Simulation summary

| Formula | Space group | System | Method | Remark | Result | experimental value |
|---|---|---|---|---|---|---|
| CrAu8Al2 | C2/m | - | r²SCAN | - | NN Au–Al separation 2.66 angstrom; NN Cr–Au separation 2.77 angstrom | - |
| trigonal InSnO₃ | P-31m | biaxial ε∥ = -2.4%, (0001) plane | HSE | - | energy at which optical absorption first reaches 10 per micrometre 3.782 eV; R(589 nm) 11.35 %; real part of the complex refractive index at 589 nm 2.016; extinction coefficient k at 589 nm 0.000; real part of the complex refractive index at 193 nm 1.795; extinction coefficient k at 193 nm 0.861 | - |
| AuGa | Pnma | (110) surface, 9.3 Å film | HSE | - | calculated energy band gap 0.00 eV | bulk AuGa (Pnma): band gap = 0 eV (a metal, no gap) |
| cubic antiperovskite lithium oxybromide | - | holes | HSE06+SOC | - | maximum S²σ/τ at 300 K 30 ×10¹⁰ W/(m K² s); maximum S²σ/τ at 600 K 77 ×10¹⁰ W/(m K² s); maximum S²σ/τ at 900 K 110 ×10¹⁰ W/(m K² s) | - |
| Sr2PdO3 | Immm | - | HSE | - | average volume per atom 15.0 Å³ per atom | volume = 15.10 Å³/atom (diffraction) |
| ZnAl₂O₄ (111)/trigonal GeO₂ (10-10) | - | - | r²SCAN+rVV10 | - | d_min (film–substrate) 1.83 angstrom | - |
| amorphous Al58Hf42 oxide | - | - | r²SCAN | a learned potential made the glass | total dielectric constant (electronic + ionic) 13.400 | - |
| rhombohedral Na₃InCl₆ | R-3 | tellurium-for-chlorine substitution (Te_Cl), 1-in-18 replacement | HSE | - | cell parameter a 7.102 angstrom; unit-cell parameter c 18.09 angstrom; average bond length at the dopant site (4 nearest neighbors) 3.137 angstrom; lattice volume change on a per-atom basis 2.933 % | - |
| tetragonal Mg₂CoAg | P4/mmm | constrained to the Mg₂PtAg lattice | r²SCAN | doubtful | mean Fermi speed 8.423 10⁵ m/s | - |
| cubic Li₂ZnTi₃O₈ | P2₁3 | biaxial ε∥ = +0.8%, (001) plane | r²SCAN50 | - | calculated smallest direct gap 8.446 eV | - |
| AgNp4O12 | P-1 | - | r²SCAN | - | calculated energy band gap 0.84 eV | - |
| Cu₃Sn (001)/tetragonal GeO₂ (101) | - | - | r²SCAN+rVV10 | - | d_min (film–substrate) 2.04 angstrom; interface dipole potential -1.09 eV | - |
| Y2FeSbO7 | Imma | at 300 K | r²SCAN+U | - | frequency below which phonons contribute 50% of κL 76 1/cm; frequency below which phonons contribute 90% of κL 304 1/cm | - |
| monoclinic BaSr₂IrO₆ | C2/m | - | GGA-PBEsol | - | average volume per atom 15.6 Å³ per atom | - |
| cubic ordered Ba₀.₂₅Sr₀.₇₅O | Pm-3m | - | evGW@r²SCAN | - | calculated smallest direct gap 4.777 eV | - |
| triclinic Ba₂B₁₀O₁₇ | P-1 | - | r²SCAN+SOC | - | spin-splitting energy ΔE (VB) 0.00 meV; k-linear spin-splitting coefficient of the valence band 0.00 eV Å; conduction band spin-splitting energy 0.00 meV; spin-splitting parameter α of the conduction band 0.00 eV Å | - |
| Au3In | - | (001) film, about 10 Å thick, with Sb for the outermost In | LDA+SOC | doubtful | DOS near EF (about ±0.2 eV) 0.344 states/eV per atom | - |
| monoclinic Zr₂Ta₃Ge₄ | P2₁/c | - | r²SCAN | - | plasma frequency 3.36 eV; square root of the mean-square Fermi velocity 4.78 ×10⁵ m/s; interconnect figure of merit ρλ 22.2 ×10⁻¹⁶ Ω m²; ωp,min 3.10 eV; ωp,max 3.59 eV; resistivity × MFP along the best axis 19.9 ×10⁻¹⁶ Ω m² | - |
| tetragonal Ag₂CoI₄ | I-42m | - | r²SCAN+U+rVV10 | - | average volume per atom 35.1 Å³ per atom | - |
| CaGe2 | P63mc | - | r²SCAN | - | interband contribution to ε2 at 3 eV 26; interband contribution to ε2 at 5 eV 9.4 | - |
| monoclinic VPtGa | P2₁/m | - | r²SCAN | - | modulus of the V atomic spin moment with SO coupling 1.32 μB | - |
| enargite-type Cu₃SbS₄ | - | temp. 300 K | r²SCAN | - | median mean free path (MFP) of heat-conducting phonons 98 nm; median speed of heat-carrying phonons 2.3 km/s; median phonon lifetime (heat-carrying modes) 39 ps | - |
| orthorhombic HfRhIrPt | Pmmm | - | r²SCAN | - | second-order elastic constant C44 181 GPa; second-order elastic constant C55 187 GPa; second-order elastic constant C66 189 GPa | - |
| tetragonal K₂Yb₂BiP | P4mm | - | r²SCAN+rVV10 | - | formation energy relative to the convex hull 132 meV/atom; cohesive energy Ec 2.92 eV atom⁻¹; ρ 5.33 g/cm3; formation energy with SOC -0.827 eV atom⁻¹ | - |